First-principles data

At the GW (G0W0 from PBE) level, rock-salt RbCl (Fm-3m) shows a computed minimum vertical band gap of 7.764 eV. Measurements on it find a band gap of 8.35 eV (NaCl structure).

At the r²SCAN level, a tetragonal hafnium oxide(100) slab (film thickness 8.9 Å) shows a computed minimum vertical band gap of 3.777 eV. As measured, bulk HfO2 (phase not stated) has a smallest direct gap of 5.9 eV.

According to HSE06@PBE, rocksalt sodium fluoride (biaxial ε_∥ = +0.5%, (001) plane) has a computed minimum vertical band gap of 8.392 eV. In the lab, unstrained NaF (NaCl structure, Fm-3m) shows a band gap of 11.6 eV.

According to PBE+D3(BJ), sodium selenide (Fm-3m) (fixed Na₂S cell) has a computed minimum vertical band gap of 2.510 eV.

According to HSE06@PBE, antifluorite lithium sulfide (Fm-3m) (biaxial ε_∥ = -2.4%, (111) plane) has a computed minimum vertical band gap of 5.518 eV.

According to GW (G0W0 from PBE), FH₄N (P6₃mc) has a computed minimum vertical band gap of 9.812 eV.

According to PBEsol, fluorite-type mercuric fluoride has a computed minimum vertical band gap of 0.690 eV.

At the HSE06@PBE level, zinc-blende ZnS (F-43m) (+1% uniaxial strain along [111], other dimensions held) shows a computed minimum vertical band gap of 3.327 eV. Experimentally, unstrained ZnS (cubic, F-43m) has a band gap of 3.67 eV (298 K).

According to PBE, magnesium phosphide (P-3m1) has a computed minimum vertical band gap of 1.788 eV. Experiment gives Mg3P2 (Ia-3) a band gap of 1.6 eV (approximate value).

According to PBEsol, a N₂OTiZr(010) slab (Cc) (film thickness 5.4 Å) has a computed minimum vertical band gap of 1.842 eV.

At the PBE0@PBE level, rocksalt zinc oxide (Fm-3m) shows a computed minimum vertical band gap of 4.445 eV. In the lab, ZnO (hexagonal, P63mc) shows a band gap of 3.35 eV.

According to HSE06, a sheet of WMoO6 has a computed minimum vertical band gap of 3.529 eV.

According to r²SCAN, AlBAs2 (P-4m2) (+2% biaxial strain in the (001) plane) has a computed minimum vertical band gap of 0.946 eV.

At the HSEsol level, ordered Hf₀.₅Ti₀.₅Se₂ (P2₁/m) (remark: doubtful: the step to a band edge, which was taken from another method's bands, may not hold here) shows a computed minimum vertical band gap of 0.833 eV.

According to HSE06@PBE, aluminum arsenate (I-4) (biaxial ε_∥ = -0.8%, (001) plane) has a computed minimum vertical band gap of 6.399 eV.

At the PBEsol level, ordered In₀.₅Al₀.₅N (R3m) (fixed GaAlN₂ cell) shows a computed minimum vertical band gap of 0.797 eV. In experiments on In0.5Al0.5N (alloy, wurtzite, P63mc), the optical gap is 2.56 eV (film, sputtered on sapphire, degenerate n-type 10^20-10^21 cm-3, Burstein-Moss shifted).

At the PBEsol level, cubic barium fluoride shows a computed minimum vertical band gap of 6.821 eV. Experiment gives it a smallest direct gap of 11.0 eV (fluorite, single crystal, Γ15-Γ1 interband transition, above exciton peak, reflection spectra).

At the r²SCAN level, ordered AlP₀.₂₅As₀.₃₇₅Sb₀.₃₇₅ (P3m1) (-1.2% [0001] uniaxial strain) shows a computed minimum vertical band gap of 0.523 eV.

At the PBE level, 1T-SnSe2 (P-3m1) shows a computed minimum vertical band gap of 0.812 eV. In the lab, it shows a smallest direct gap of 1.62 eV (optical measurement).

According to HSE06@PBE, ilmenite-type MgGeO3 (R-3) (at 4 GPa) has a computed minimum vertical band gap of 6.040 eV. Experiment gives MgGeO3 (Pbca) at ambient pressure an optical gap of 5.68 eV (polycrystal, 295 K, diffuse reflectance).

At the HSE06 level, Sn4Ge9Si3 (Cm) (-3% biaxial strain in the (100) plane) shows a computed minimum vertical band gap of 0.290 eV.

At the HSE06@PBE level, fluorite-type SrCl2 (Fm-3m) (-3% uniaxial strain along [111]) shows a computed minimum vertical band gap of 6.844 eV. Experimentally, unstrained SrCl2 (Fm-3m) has a band gap of 7.5 eV (Cl K and L2).

According to GW (G0W0 from LDA), NaN3 (C2/m) has a computed minimum vertical band gap of 7.748 eV.

At the PBE+D3(BJ) level, RbO3F (R3m) shows a computed minimum vertical band gap of 2.274 eV.